First-principles data

Calculations on monoclinic Fe2 La2 N1 Si2 (C2/m, #12) with r2SCAN yield an electric field gradient Vzz at La of -2.82 ×10²¹ V/m², a La quadrupolar asymmetry parameter ηQ of 0.92, a modulus of the lanthanum nuclear quadrupole coupling e²Qq/h of 14.0 MHz, a highest La NQR frequency of 2.73 MHz, an electric field gradient Vzz at Fe of 1.01 ×10²¹ V/m² and a Fe quadrupolar asymmetry parameter ηQ of 0.98.
With r²SCAN+rVV10, we obtain for orthorhombic Ag1 Cl4 Cs1 K2 (Cmcm, #63) an occupation n_5p per Cs atom of 6.0, a cesium 5p band centre (filled states only, valence band top at zero) of -6.76 eV, an occupation n_3p per K atom of 6.0, a potassium 3p band centre (filled states only, valence band top at zero) of -11.58 eV, an occupation n_4d per Ag atom of 9.9 and a silver 4d band centre (filled states only, valence band top at zero) of -1.60 eV.
Calculations on tetragonal Ag2 Ga1 Sc1 Se4 (I-4, #82) with r2SCAN yield a powder d_eff of 42.3 pm/V, a largest second-harmonic generation d coefficient for all-parallel polarisations of 57.8 pm/V and a Miller's delta of 0.201 pm/V.
With DD-RSH-CAM, we obtain for orthorhombic LaGaO3 (+4.5% shear strain between [001] and [010]) a computed smallest valence-to-conduction band gap at the same k-point of 6.770 eV. In experiments on unstrained LaGaO3 (Pnma), the band gap is 4.4 eV.
Calculations on the V(As) defect in tetragonal As4 Be1 Cd1 Sn2 (I-4, #82) (in the growth that favours it most) with r²SCAN+rVV10 with HSE06 band edges (remark: further charges may be stable) yield a defect formation enthalpy with the Fermi energy at midgap of 1.26 eV.
Calculations on rhombohedral Ga1 Pd1 Sn1 Sr1 (R3m, #160) with r2SCAN yield a modulus of elasticity in shear of 27.7 GPa, a modulus of elasticity in tension of 72.0 GPa, a Poisson ratio of 0.30, a D_calc of 6.39 g cm⁻³, a bulk modulus of 58.4 GPa and an A^U of 0.23.
Calculations on triclinic Fe4 Ni7 Pd1 (P-1, #2) with r2SCAN yield an electric field gradient Vzz at Pd of 1.49 ×10²¹ V/m², a Pd quadrupolar asymmetry parameter ηQ of 0.68, a modulus of the palladium nuclear quadrupole coupling e²Qq/h of 23.7 MHz and a highest Pd NQR frequency of 6.62 MHz.
Calculations on monoclinic C3 P3 Ta2 Ti4 (C2/c, #15) with r2SCAN yield an electronic DOS at the Fermi energy of 0.29 per eV per atom.
With r2SCAN, we obtain for RbScO2 (R-3m) a V/N of 14.7 Å³/atom. Experimentally, RbScO2 (P63/mmc) has a volume of 14.63 Å³/atom (diffraction).
Calculations on monoclinic Cd2 O5 Te1 (C2/c, #15) with r²SCAN for the defects, against the other code's G0W0 band edges yield a p-type Fermi-level pinning energy relative to the G₀W₀ valence band maximum of 1.89 eV and an n-type doping limit below the G0W0 CBM of -0.72 eV.
With r²SCAN+U, we obtain for hexagonal Ba3 Fe2 O9 W1 (P63mc, #186) a formation enthalpy of -2.59 eV per atom.
With r2SCAN, we obtain for ScPd2Ag (P4/mmm) a Bader partial charge averaged over Sc sites of 1.66 e, a Bader partial charge averaged over Pd sites of -0.68 e and a Bader partial charge averaged over Ag sites of -0.30 e.
Calculations on rhombohedral B2 Ca3 Co7 (R-3m, #166) with r2SCAN yield a distance between the nearest cobalt and boron atoms of 2.03 Å, a shortest Co–Co distance of 2.51 Å and a distance between the nearest calcium and cobalt atoms of 2.95 Å.
Calculations on cubic As12 La1 Mn4 (Im-3, #204) with r2SCAN yield an electronic DOS at the Fermi energy of 0.40 per eV per atom.
With r²SCAN+rVV10, we obtain for a film of hexagonal Nb5N6(0001) on cubic K2Se(111) a minimum distance across the interface d_min of 2.60 Å and an interfacial dipole shift of 2.82 eV.
Calculations on the Se(Hg) defect in monoclinic Hg1 Se3 Zn2 (Cc, #9) (in the growth that favours it most) with r²SCAN+rVV10 with HSE06 band edges (remark: further charges may be stable) yield a defect formation enthalpy with the Fermi energy at midgap of 1.63 eV.